Simulation summary

At the PBEsol+DMFT at 600 K, paramagnetic level, potassium ferrite (KFeO2) (I-42d) (double counting: following, kelvin: 600) shows a charge gap of the paramagnetic DMFT solution of 3.9 eV, a largest persistent on-site moment along one axis in the paramagnetic DMFT solution of 4.6 μ_B and a maximum instantaneous local moment along a single axis (DMFT) of 4.68 μ_B.
At the HSE level, CaMgN2Zn (P-3m1) shows a computed lowest direct bandgap of 2.41 eV. In the lab, CaMgN2Zn (alloy, P-3m1) shows a band gap of 2.45 eV (300 K, band-to-band photoluminescence peak).
According to PET-OMAD-S (machine-learned potential), Ge9Si (I-4m2) (+3.38% shear strain between [001] and [110]) has a strain energy per atom of 4.083 meV atom⁻¹ and a shear stress σs of 1.703 GPa.
At the GGA-PBEsol level, AsBiO3 (Pna21) shows a magnetization M of 0.00 μ_B/atom.
At the HSE level, Cu2WO4 (Imm2) shows a computed lowest direct bandgap of 1.58 eV, a density of 7.00 g/cc and an energy relative to competing phases of 142 meV atom⁻¹. Experiment gives Cu2WO4 (P1) a band gap of 1.97 eV (powder, diffuse reflectance).
At the LDA level, a sheet of BN (P-6m2) (2 layers) shows a cleavage energy of 0.19 J/m².
At the LDA level, In2SeS (R3m) shows a lowest q = 0 optical phonon frequency ν_opt (minus sign if imaginary) of 42.93 cm-1.
At the PET-MAD, quasi-harmonic to first order (on a structure that the potential relaxed and DFT didn't) level, 2H-copper indium oxide (P63/mmc) shows an orientationally averaged coefficient of linear thermal expansion α at 300 K from a machine-learned interatomic potential of 4.0 10⁻⁶/K, a MLIP-predicted mean CLTE, 300 K to 1000 K of 5.4 10⁻⁶/K, a mean Grüneisen constant at 300 K using a machine-learned force field of 0.60, a lattice thermal expansion coefficient (1/a)(da/dT) at 300 K with an ML potential of 3.4 10⁻⁶/K, a linear thermal expansivity parallel to b at T = 300 K (machine-learned force field) of 3.4 10⁻⁶/K and an αc (300 K, MLIP) of 5.2 10⁻⁶/K.
At the r²SCAN+D4 level, INNb (P4/nmm) shows a highest magnetic moment on any atom of 0.24 μ_B, a saturation magnetisation μ_0M_s of 0.00 T, a magnitude of the spin polarization at the Fermi level of 0.0 % and a ferromagnetic stabilization energy relative to the lowest competing magnetic order of -1 meV per magnetic atom.
At the rev-vdW-DF2 level, PbTe2Tl2 (R-3m) shows a magnetization M of 0.00 μ_B/atom.
According to GGA-PBEsol, half-Heusler NiSbSc (F-43m) (under biaxial strain of +0.75% in the (001) plane) (remark: without LO-TO splitting) has a highest optical phonon frequency at Γ of 248 cm-1.
At the r²SCAN level, Ac3IrPt2Sn3 (P-62m) shows a density of 11.76 g/cc, an atomization energy per atom of 5.34 eV atom⁻¹ and an electronic DOS g(EF) of 0.321 per eV per atom.
According to MACE-MPA-0+D3(BJ) (machine-learned potential), InP2Tl (R3m) (under biaxial strain of +1% in the (11-20) plane) (remark: without LO-TO splitting) has a highest optical phonon frequency at Γ of 317 cm-1.
According to r²SCAN, Ge2Ni2Tb (I4/mmm) has a density of 8.79 g/cc and an electronic DOS g(EF) of 0.61 per eV per atom.
According to r²SCAN+rVV10, NaNbN2 (Pna21) has an E_form of -1.01 eV atom⁻¹.
According to GGA-PBE, rhombohedral yttrium oxyfluoride has a computed electronic band gap of 5.02 eV. Experimentally, it has a band gap of 7.2 eV (powder).
According to GGA-PBE, In3PAs2 (P3m1) (+1% uniaxial strain along [0001]) has a computed electronic band gap of 0.00 eV. Experiment gives unstrained In3PAs2 (alloy, F-43m) a band gap of 0.7 eV (0 K, transmission edge and photoluminescence).
According to PBEsol, Reuss's bound at 300 K, yttrium borate (YBO3) (R-3c) has a PBEsol-calculated K_Reuss at 300 K of 137.2 GPa. Experiment gives YBO3 (monoclinic pseudo-vaterite, C2/c) a bulk modulus of 164 GPa (high-pressure powder XRD).
At the GGA-PBE level, ilmenite nickel titanium oxide shows a magnetization M of 0.00 μ_B/atom. Measurements on NiTiO3 (R-3) find a saturation moment per atom of 0.446 μB (in a saturating field, 1.5 K, pulsed-field magnetisation).
At the GGA-PBEsol level, a hcp zinc(0001) slab (film thickness 20.9 Å) shows a surface energy of 0.49 J/m². Experimentally, the (0001) surface of Zn (P63/mmc) has a surface energy of 0.575 J/m² (hcp, single crystal, (0001) face, cleavage).
According to GGA-PBEsol, 2H-LiNbS2 (under uniaxial strain of -1.5% in the [0001] direction) has a lattice parameter along the a axis of 3.338 Å, a unit cell dimension c of 12.66 Å, a density of 4.457 g/cc, an average distance from each atom to its closest neighbor of 2.485 Å, a minimum distance from Nb to its nearest neighbors of 2.475 Å and a d_max from Nb to its first coordination shell of 2.475 Å. When unstrained LiNbS2 (P63/mmc) is measured, a = 3.331, c = 12.9 Å (diffraction).
According to r²SCAN, O3SbSc (Pnma) has a density of 5.55 g/cc, an energy relative to competing phases of 154 meV atom⁻¹ and an atomization energy per atom of 5.50 eV atom⁻¹.
According to r²SCAN+rVV10, BiLaO2Te (I4mm) has a density of 8.03 g/cc, an energy relative to competing phases of 33 meV atom⁻¹ and an atomization energy per atom of 5.16 eV atom⁻¹.
According to HSE, tritin octafluoride (Sn3F8) (C2/m) has a computed electronic band gap of 4.62 eV.
At the r²SCAN level, a Sn atom occupying a Ti lattice site (Sn_Ti) in cobalt metatitanate (CoTiO3) (R-3) (1 out of 8) shows a net magnetic moment of the simulation cell (spin only) of 24 μ_B and a largest single-site spin moment (m_max) of 2.545 μ_B.
At the a fit to the RPA's screening (on r²SCAN's bands) level, ZnBr3Cl (P21/m) shows a screening wave vector of 1.20 Å⁻¹.
According to r²SCAN+U, Co2Mg4O8Pt (I4/mmm) has an E_form of -2.12 eV atom⁻¹.
According to GGA-PBEsol, MgMoN4Sr2 (P3121) has an E_form of -0.98 eV atom⁻¹.
According to r²SCAN+rVV10, S3SnTl4 (P4/ncc) has a magnetization M of 0.00 μ_B/atom.
According to r²SCAN+rVV10, HoAgSb2 (P4/nmm) has a cell volume per atom of 23.9 Å³/atom.
According to r²SCAN, ReTc3 (P63/mmc) has an E_form of 0.00 eV atom⁻¹.
According to GGA-PBE, AlB2-type terbium diboride has a cell volume per atom of 12.3 Å³/atom. As measured, it has a volume of 12.20 Å³/atom (diffraction).